{"formula": "V10Si6B", "sg": "P-31m", "xc": "r2SCAN", "remark": "metallic, and in good metals electrons carry most of the heat", "bulk over shear modulus": 1.45, "longitudinal sound speed [km/s]": 8.68, "transverse sound speed [km/s]": 5.20, "mean sound speed [km/s]": 5.75, "Debye temperature [K]": 740, "minimum lattice thermal conductivity [W/(m K)]": 2.0}
{"formula": "Y6AsP2Se3", "sg": "C2/m", "xc": "r2SCAN", "remark": "metallic, and in good metals electrons carry most of the heat", "bulk over shear modulus": 1.51, "longitudinal sound speed [km/s]": 5.46, "transverse sound speed [km/s]": 3.24, "mean sound speed [km/s]": 3.58, "Debye temperature [K]": 371, "minimum lattice thermal conductivity [W/(m K)]": 0.80}
{"formula": "Sr5ZnGa4", "sg": "P4/mmm", "xc": "r2SCAN", "remark": "metallic, and in good metals electrons carry most of the heat", "bulk over shear modulus": 1.42, "longitudinal sound speed [km/s]": 3.76, "transverse sound speed [km/s]": 2.26, "mean sound speed [km/s]": 2.50, "Debye temperature [K]": 242, "minimum lattice thermal conductivity [W/(m K)]": 0.49}
{"formula": "Y6BiSb3As2", "sg": "C2/m", "xc": "r2SCAN+rVV10", "remark": "metallic, and in good metals electrons carry most of the heat", "bulk over shear modulus": 1.56, "longitudinal sound speed [km/s]": 4.56, "transverse sound speed [km/s]": 2.68, "mean sound speed [km/s]": 2.97, "Debye temperature [K]": 291, "minimum lattice thermal conductivity [W/(m K)]": 0.60}
{"formula": "RhTi6S12", "sg": "C2/m", "xc": "r2SCAN", "remark": "metallic, and in good metals electrons carry most of the heat", "bulk over shear modulus": 1.44, "longitudinal sound speed [km/s]": 5.81, "transverse sound speed [km/s]": 3.49, "mean sound speed [km/s]": 3.86, "Debye temperature [K]": 437, "minimum lattice thermal conductivity [W/(m K)]": 1.0}
{"formula": "Y2MgPt2", "sg": "Immm", "xc": "r2SCAN", "remark": "metallic, and in good metals electrons carry most of the heat", "bulk over shear modulus": 2.75, "longitudinal sound speed [km/s]": 4.09, "transverse sound speed [km/s]": 2.03, "mean sound speed [km/s]": 2.27, "Debye temperature [K]": 243, "minimum lattice thermal conductivity [W/(m K)]": 0.59}
{"formula": "MnSnTeO6", "sg": "P-31c", "xc": "r2SCAN+U", "bulk over shear modulus": 2.19, "longitudinal sound speed [km/s]": 5.84, "transverse sound speed [km/s]": 3.11, "mean sound speed [km/s]": 3.48, "Debye temperature [K]": 449, "minimum lattice thermal conductivity [W/(m K)]": 1.3}
{"formula": "BaPtAl", "sg": "P4/nmm", "xc": "r2SCAN+rVV10", "remark": "metallic, and in good metals electrons carry most of the heat", "bulk over shear modulus": 1.75, "longitudinal sound speed [km/s]": 2.28, "transverse sound speed [km/s]": 1.30, "mean sound speed [km/s]": 1.45, "Debye temperature [K]": 145, "minimum lattice thermal conductivity [W/(m K)]": 0.31}
{"formula": "La3CS2", "sg": "Fddd", "xc": "r2SCAN", "remark": "metallic, and in good metals electrons carry most of the heat", "bulk over shear modulus": 1.76, "longitudinal sound speed [km/s]": 5.22, "transverse sound speed [km/s]": 2.97, "mean sound speed [km/s]": 3.30, "Debye temperature [K]": 340, "minimum lattice thermal conductivity [W/(m K)]": 0.74}
{"formula": "Sc5Pt4Si6", "sg": "Immm", "xc": "r2SCAN", "remark": "metallic, and in good metals electrons carry most of the heat", "bulk over shear modulus": 1.75, "longitudinal sound speed [km/s]": 5.72, "transverse sound speed [km/s]": 3.26, "mean sound speed [km/s]": 3.62, "Debye temperature [K]": 423, "minimum lattice thermal conductivity [W/(m K)]": 1.0}
{"formula": "TiF3", "sg": "C2/c", "xc": "r2SCAN+U", "bulk over shear modulus": 0.71, "longitudinal sound speed [km/s]": 3.90, "transverse sound speed [km/s]": 2.72, "mean sound speed [km/s]": 2.96, "Debye temperature [K]": 367, "minimum lattice thermal conductivity [W/(m K)]": 0.90}
{"formula": "Nb3Mo2Fe", "sg": "Cmmm", "xc": "r2SCAN", "remark": "metallic, and in good metals electrons carry most of the heat", "bulk over shear modulus": 2.90, "longitudinal sound speed [km/s]": 5.67, "transverse sound speed [km/s]": 2.76, "mean sound speed [km/s]": 3.10, "Debye temperature [K]": 365, "minimum lattice thermal conductivity [W/(m K)]": 0.97}
{"formula": "Mn2VSi", "sg": "Fm-3m", "xc": "r2SCAN", "remark": "metallic, and in good metals electrons carry most of the heat", "bulk over shear modulus": 1.78, "longitudinal sound speed [km/s]": 7.97, "transverse sound speed [km/s]": 4.52, "mean sound speed [km/s]": 5.03, "Debye temperature [K]": 670, "minimum lattice thermal conductivity [W/(m K)]": 1.9}
{"formula": "Sr3Zn2In2Ge4", "sg": "P-3m1", "xc": "r2SCAN", "remark": "metallic, and in good metals electrons carry most of the heat", "bulk over shear modulus": 1.39, "longitudinal sound speed [km/s]": 4.24, "transverse sound speed [km/s]": 2.57, "mean sound speed [km/s]": 2.84, "Debye temperature [K]": 287, "minimum lattice thermal conductivity [W/(m K)]": 0.60}
{"formula": "face-centered cubic Nd", "xc": "r2SCAN", "remark": "metallic, and in good metals electrons carry most of the heat", "bulk over shear modulus": 2.00, "longitudinal sound speed [km/s]": 2.87, "transverse sound speed [km/s]": 1.57, "mean sound speed [km/s]": 1.76, "Debye temperature [K]": 159, "minimum lattice thermal conductivity [W/(m K)]": 0.31, "experiment": "Nd (P63/mmc): longitudinal speed of sound 2.84 km/s, transverse speed of sound 1.6 km/s; Nd (dhcp, P63/mmc): Debye temperature 159 K"}
{"formula": "Hg3UTe2Cl6", "sg": "P21/c", "xc": "r2SCAN+rVV10", "bulk over shear modulus": 2.52, "longitudinal sound speed [km/s]": 2.26, "transverse sound speed [km/s]": 1.15, "mean sound speed [km/s]": 1.29, "Debye temperature [K]": 123, "minimum lattice thermal conductivity [W/(m K)]": 0.26}
{"formula": "SrCu2(SeO3)2Cl2", "sg": "P21", "xc": "r2SCAN", "bulk over shear modulus": 1.91, "longitudinal sound speed [km/s]": 4.27, "transverse sound speed [km/s]": 2.37, "mean sound speed [km/s]": 2.64, "Debye temperature [K]": 312, "minimum lattice thermal conductivity [W/(m K)]": 0.79}
{"formula": "Ag2PO4", "sg": "P-1", "xc": "r2SCAN", "bulk over shear modulus": 3.03, "longitudinal sound speed [km/s]": 4.08, "transverse sound speed [km/s]": 1.96, "mean sound speed [km/s]": 2.20, "Debye temperature [K]": 275, "minimum lattice thermal conductivity [W/(m K)]": 0.78}
{"formula": "Cs2LiVS4", "sg": "Fddd", "xc": "r2SCAN+rVV10", "bulk over shear modulus": 2.24, "longitudinal sound speed [km/s]": 2.99, "transverse sound speed [km/s]": 1.58, "mean sound speed [km/s]": 1.77, "Debye temperature [K]": 169, "minimum lattice thermal conductivity [W/(m K)]": 0.35}
{"formula": "YCuZnIn", "sg": "F-43m", "xc": "r2SCAN", "remark": "metallic, and in good metals electrons carry most of the heat", "bulk over shear modulus": 2.05, "longitudinal sound speed [km/s]": 4.36, "transverse sound speed [km/s]": 2.37, "mean sound speed [km/s]": 2.65, "Debye temperature [K]": 297, "minimum lattice thermal conductivity [W/(m K)]": 0.72}
{"formula": "double perovskite Sr2CdWO6", "sg": "P21/c", "xc": "r2SCAN", "bulk over shear modulus": 2.47, "longitudinal sound speed [km/s]": 5.52, "transverse sound speed [km/s]": 2.83, "mean sound speed [km/s]": 3.17, "Debye temperature [K]": 395, "minimum lattice thermal conductivity [W/(m K)]": 1.1}
{"formula": "Ti2RuSi2", "sg": "P4/mbm", "xc": "r2SCAN", "remark": "metallic, and in good metals electrons carry most of the heat", "bulk over shear modulus": 1.72, "longitudinal sound speed [km/s]": 7.54, "transverse sound speed [km/s]": 4.31, "mean sound speed [km/s]": 4.79, "Debye temperature [K]": 585, "minimum lattice thermal conductivity [W/(m K)]": 1.5}
{"formula": "YTi2Fe9", "sg": "R-3m", "xc": "r2SCAN", "remark": "metallic, and in good metals electrons carry most of the heat", "bulk over shear modulus": 1.65, "longitudinal sound speed [km/s]": 6.10, "transverse sound speed [km/s]": 3.53, "mean sound speed [km/s]": 3.92, "Debye temperature [K]": 485, "minimum lattice thermal conductivity [W/(m K)]": 1.3}
{"formula": "Zr5Si2Bi", "sg": "I4/mcm", "xc": "r2SCAN", "remark": "metallic, and in good metals electrons carry most of the heat", "bulk over shear modulus": 1.71, "longitudinal sound speed [km/s]": 5.46, "transverse sound speed [km/s]": 3.13, "mean sound speed [km/s]": 3.48, "Debye temperature [K]": 378, "minimum lattice thermal conductivity [W/(m K)]": 0.87}
{"formula": "NiRhIr2", "sg": "Pmm2", "xc": "r2SCAN", "remark": "metallic, and in good metals electrons carry most of the heat", "bulk over shear modulus": 1.82, "longitudinal sound speed [km/s]": 5.54, "transverse sound speed [km/s]": 3.12, "mean sound speed [km/s]": 3.47, "Debye temperature [K]": 436, "minimum lattice thermal conductivity [W/(m K)]": 1.2}
{"formula": "Ta2MnFe5B2", "sg": "P4/mbm", "xc": "r2SCAN", "remark": "metallic, and in good metals electrons carry most of the heat", "bulk over shear modulus": 1.49, "longitudinal sound speed [km/s]": 5.89, "transverse sound speed [km/s]": 3.51, "mean sound speed [km/s]": 3.88, "Debye temperature [K]": 521, "minimum lattice thermal conductivity [W/(m K)]": 1.5}
{"formula": "BiSnMoO6", "sg": "P42nm", "xc": "r2SCAN+U", "bulk over shear modulus": 2.50, "longitudinal sound speed [km/s]": 6.04, "transverse sound speed [km/s]": 3.08, "mean sound speed [km/s]": 3.46, "Debye temperature [K]": 435, "minimum lattice thermal conductivity [W/(m K)]": 1.2}
{"formula": "Sr3In3Al", "sg": "C2/m", "xc": "r2SCAN", "remark": "metallic, and in good metals electrons carry most of the heat", "bulk over shear modulus": 2.00, "longitudinal sound speed [km/s]": 3.50, "transverse sound speed [km/s]": 1.92, "mean sound speed [km/s]": 2.14, "Debye temperature [K]": 200, "minimum lattice thermal conductivity [W/(m K)]": 0.40}
{"formula": "ZnS", "sg": "P3m1", "xc": "r2SCAN", "bulk over shear modulus": 2.20, "longitudinal sound speed [km/s]": 5.52, "transverse sound speed [km/s]": 2.94, "mean sound speed [km/s]": 3.28, "Debye temperature [K]": 363, "minimum lattice thermal conductivity [W/(m K)]": 0.87, "experiment": "ZnS (sphalerite, F-43m): longitudinal speed of sound 5.38 km/s (isotropic polycrystal average), transverse speed of sound 2.56 km/s (mean value for mineral); ZnS (zincblende, F-43m): Debye temperature 315 K"}
{"formula": "C9H19NO7", "sg": "P1", "xc": "r2SCAN+rVV10", "bulk over shear modulus": 2.68, "longitudinal sound speed [km/s]": 4.48, "transverse sound speed [km/s]": 2.23, "mean sound speed [km/s]": 2.51, "Debye temperature [K]": 377, "minimum lattice thermal conductivity [W/(m K)]": 1.3}
{"formula": "La21Fe8Sn7C12", "sg": "Fm-3m", "xc": "r2SCAN", "remark": "metallic, and in good metals electrons carry most of the heat", "bulk over shear modulus": 1.55, "longitudinal sound speed [km/s]": 4.29, "transverse sound speed [km/s]": 2.53, "mean sound speed [km/s]": 2.80, "Debye temperature [K]": 291, "minimum lattice thermal conductivity [W/(m K)]": 0.63}
{"formula": "Sm2Cr2C3", "sg": "C2/m", "xc": "r2SCAN", "remark": "metallic, and in good metals electrons carry most of the heat", "bulk over shear modulus": 2.23, "longitudinal sound speed [km/s]": 5.59, "transverse sound speed [km/s]": 2.96, "mean sound speed [km/s]": 3.31, "Debye temperature [K]": 408, "minimum lattice thermal conductivity [W/(m K)]": 1.1}